DFT results

* strontium thiocyanate (Sr(SCN)2) (#12): r2SCAN meta-GGA (remark: without LO-TO splitting) top zone-centre optical mode 2110 cm⁻¹
* Li2PtGa (#216): DFT (PBEsol) (remark: without LO-TO splitting) top zone-centre optical mode 433 cm⁻¹
* B2NP (#156): DFT (PBEsol) (remark: without LO-TO splitting) top zone-centre optical mode 976 cm⁻¹
* FeB-type lanthanum monosilicide: PET-OMAD-S (machine-learned potential) (remark: without LO-TO splitting) top zone-centre optical mode 313 cm⁻¹
* hcp Re (P63/mmc), -1.2% biaxial strain in the (0001) plane: PET-OMAD-S (machine-learned potential) (remark: without LO-TO splitting) top zone-centre optical mode 147 cm⁻¹
* lanthanum fluoride (LaF3) (#194): r2SCAN meta-GGA (remark: without LO-TO splitting) top zone-centre optical mode 451 cm⁻¹
* rubidium metasilicate (Rb2SiO3) (#63): r2SCAN meta-GGA (remark: without LO-TO splitting) top zone-centre optical mode 1017 cm⁻¹
* TaRhAl2 (#123), cell parameters taken from TaRhCo2: r2SCAN meta-GGA (remark: without LO-TO splitting) top zone-centre optical mode 476 cm⁻¹
* zirconium monosulfide (ZrS) (#187), cell parameters taken from TiS: DFT (PBEsol) (remark: without LO-TO splitting) top zone-centre optical mode 463 cm⁻¹
* FeB-type titanium monosilicide (#62): DFT (PBEsol) (remark: without LO-TO splitting) top zone-centre optical mode 465 cm⁻¹
* Ga2AlP2N (#119): PET-OMat-S (machine-learned potential) (remark: without LO-TO splitting) top zone-centre optical mode 501 cm⁻¹
* KHfF5 (#62): r2SCAN meta-GGA (remark: without LO-TO splitting) top zone-centre optical mode 599 cm⁻¹
* AlBNAs (#160), (10-10) biaxial strain, ε = +0.8%: DFT (PBEsol) (remark: without LO-TO splitting) top zone-centre optical mode 854 cm⁻¹
* B2 PdCu, (001) biaxial strain, ε = +2.4%: SevenNet-0 (machine-learned potential) (remark: without LO-TO splitting) top zone-centre optical mode 193 cm⁻¹
* CsYTe2 (#166): DFT (PBEsol) (remark: without LO-TO splitting) top zone-centre optical mode 178 cm⁻¹
* hafnium carbodiimide (Hf(CN2)2) (#12): r2SCAN+D4 (remark: without LO-TO splitting) top zone-centre optical mode 2121 cm⁻¹
* barium hexafluorostannate (BaSnF6) (#148): r2SCAN meta-GGA (remark: without LO-TO splitting) top zone-centre optical mode 575 cm⁻¹
* AlB2-type niobium diboride (#191): DFT (PBEsol) (remark: without LO-TO splitting) top zone-centre optical mode 809 cm⁻¹
* CaBe2P2 (#164): r2SCAN meta-GGA (remark: without LO-TO splitting) top zone-centre optical mode 526 cm⁻¹
* Li4(CN2)F2 (R-3m): HSE06 hybrid DFT (remark: without LO-TO splitting) top zone-centre optical mode 2215 cm⁻¹
* chalcopyrite ZnSnAs2 (I-42d): r2SCAN+rVV10 (remark: without LO-TO splitting) top zone-centre optical mode 241 cm⁻¹
* Ti2VCN2 (#156): PET-MAD-S 1.6 (machine-learned potential) (remark: without LO-TO splitting) top zone-centre optical mode 638 cm⁻¹
* Hf2Pd (I4/mmm), -0.5% biaxial strain in the (001) plane: SevenNet-0 (machine-learned potential) (remark: without LO-TO splitting) top zone-centre optical mode 153 cm⁻¹
* KZnAs (#194): DFT (PBEsol) (remark: without LO-TO splitting) top zone-centre optical mode 243 cm⁻¹
* Hf2TiC3 (#164): r2SCAN meta-GGA (remark: without LO-TO splitting) top zone-centre optical mode 689 cm⁻¹
* LiMgSCl (#26): r2SCAN meta-GGA (remark: without LO-TO splitting) top zone-centre optical mode 439 cm⁻¹
* lithium iodide (LiI) (#225), (001) biaxial strain, ε = +1.5%: DFT (PBEsol) (remark: without LO-TO splitting) top zone-centre optical mode 182 cm⁻¹; vs observed: LiI (Fm-3m): highest zone-centre phonon = 144 cm⁻¹ (film, far-infrared transmission)
* AgRu3 (#139): PET-OMat-S (machine-learned potential) (remark: without LO-TO splitting) top zone-centre optical mode 216 cm⁻¹
* Li2CaSiO4 (I-42m): r2SCAN meta-GGA (remark: without LO-TO splitting) top zone-centre optical mode 889 cm⁻¹
* reidite-type hafnium silicate: DFT (PBEsol) (remark: without LO-TO splitting) top zone-centre optical mode 886 cm⁻¹; vs observed: HfSiO4 (I41/amd): highest zone-centre phonon = 1022 cm⁻¹ (powder, Raman spectroscopy)
* AlBNP (#156), under uniaxial strain of -1.5% in the [1-100] direction: DFT (PBEsol) (remark: without LO-TO splitting) top zone-centre optical mode 858 cm⁻¹
* B1 lithium fluoride: DFT (PBEsol) (remark: without LO-TO splitting) top zone-centre optical mode 315 cm⁻¹; vs observed: highest zone-centre phonon = 305.2 cm⁻¹